Simulation summary

With HSE06, we obtain for c-Zr3N4 (I-43d) (+1% biaxial strain in the (110) plane, other dimensions held) (remark: without LO-TO splitting) a maximum zone-center phonon frequency (no LO-TO splitting) of 681 cm⁻¹.
With r²SCAN, we obtain for Hf₃CuO (Cmcm) a bulk modulus B0 of 170 GPa.
With HSE06, we obtain for MgNbRuAl (F4̄3m) (remark: doubtful) a hole eff. mass (directional harmonic avg.) of 0.533 m₀.
Calculations on electrons in InSbSe4 (P2/m) with r²SCAN + spin-orbit coupling (remark: The undoped crystal's own electrons and holes change the coefficient by 10 μV/K or more up to 10²⁰ per cm³ at 300 K, up to 10²⁰ at 600 K and up to 10²⁰ at 900 K, and the second set's often at heavier doping and lower temperature too. Those values, of which some even have their sign reversed, hang on the overlap, and on giving electrons and holes the same relaxation time. r2SCAN can close a real gap. HSE06 gives these bands a gap of 0.11 eV) yield a S (600 K, doping 1e+18 cm⁻³) of 6 μV K⁻¹, a S (600 K, doping 1e+19 cm⁻³) of 4 μV K⁻¹, a S (600 K, doping 1e+20 cm⁻³) of -11 μV K⁻¹ and a S (600 K, doping 1e+21 cm⁻³) of -48 μV K⁻¹.
With r²SCAN+U+rVV10, we obtain for K₂AgVCl₆ (C2/m) an electric field gradient (EFG) Vzz at potassium nuclei of 0.73 ×10²¹ V/m², an EFG asymmetry parameter η at the K site of 0.55, an abs(CQ) for K of 1.07 MHz, a highest K NQR frequency of 0.559 MHz, an electric field gradient (EFG) Vzz at silver nuclei of -4.53 ×10²¹ V/m² and an EFG asymmetry parameter η at the Ag site of 0.16.
Calculations on a lead atom occupying a lithium lattice site (Pb_Li) in half-Heusler lithium magnesium nitride (1 in 16) with TASK (remark: doubtful: the moment doesn't fit the electron count, so bands are partly filled on this k-mesh) yield a calculated largest spacing between adjacent energy levels near the Fermi level of 1.330 eV and a calculated energy of the lowest unoccupied state relative to the highest occupied state of 0.000 eV. In the lab, undoped LiMgN (alloy, Fm-3m) shows a band gap of 3.3 eV.
Calculations on GdBi₃O₆ (Pnna) with r²SCAN+rVV10 yield a ΔHf of -1.96 eV per atom.
With r²SCAN+U, we obtain for norbergite-type Fe₃BO₆ an average volume of iron atoms by Bader partitioning of 7.7 Å³, an average volume of boron atoms by Bader partitioning of 1.2 Å³ and an average volume of oxygen atoms by Bader partitioning of 12.0 Å³.
With r²SCAN, we obtain for AgZn2Al6 (C2/c) a real permittivity ε′ at 633 nm of -48 and an optical dielectric constant (imaginary part, 633 nm) of 25.
With an optimally tuned hybrid with spin-orbit coupling, we obtain for BiO(IO₃) (bismuth oxide iodate) (Pca2₁) (on the r2SCAN+rVV10 structure) a calculated Eg of 3.69 eV. Experiment gives it an optical gap of 3.2 eV (powder, indirect, hydrothermal 24 h, 30 nm crystallites, diffuse reflectance Tauc plot).
With r²SCAN+rVV10, we obtain for ThTe₃ (thorium tritelluride) (P2₁/m) (at 300 K) a median vg of heat-carrying phonons along the direction of lowest κ of 0.92 km s⁻¹ and a median lifetime of the phonons responsible for heat conduction along the hardest heat-flow direction of 59 ps.
Calculations on LaCr₂SiGeC (P4mm) with PET-OMat-S (machine-learned potential) yield a min. optical phonon freq. at Γ (imag. as negative) of 149.7 cm⁻¹.